Cu2MgSnS4 (I-42m) | AMSET (r²SCAN's bands fitted to HSE06's, with spin-orbit coupling) | hole mobility at p = 10¹⁹ cm⁻³ and 300 K (AMSET) 32 cm²/Vs | inverse hole lifetime due to polar phonons in the impurity-free crystal at 300 K 35.5 per ps | fraction of hole scattering due to polar phonons in the pure crystal at 300 K 86 %
In3Pb4 (R-3m) | PBEsol with the coupling to phonons | electronic specific heat coefficient γ 14.75 mJ/(mol K²)
Cs6InAs3 (P2_1/m) | DFT-r2SCAN | atomic volume 41 Å^3/atom [experiment: volume 39.83 Å³/atom (diffraction)]
Li4Nb3O6F3 (P-62m), spin-unpolarized | DFT-r2SCAN | E_form -2.8 eV per atom
TmMg4Ir5 (P4/m) | DFT-r2SCAN (remark: 4f moments left out) | net magnetization 0.0 μB per atom
La2Mn2SiO7 (P-42_1m) | DFT-HSE06 | maximum local moment m_max 3.86 μB | μ_0M_s 0.00 T | lowest energy among non-FM spin configurations, referenced to FM -69 meV per magnetic atom
Cs2Sn2S5 (C2/c) | r²SCAN+rVV10 | E_form -0.9 eV per atom
SrZn2N2 (P-3m1) | DFT-PBEsol | Hill shear modulus 82.69 GPa | isotropic Young's modulus in the Voigt–Reuss–Hill (VRH) scheme 202.4 GPa | elastic constant C11 226.0 GPa | elastic constant C12 57.01 GPa | elastic constant C13 75.52 GPa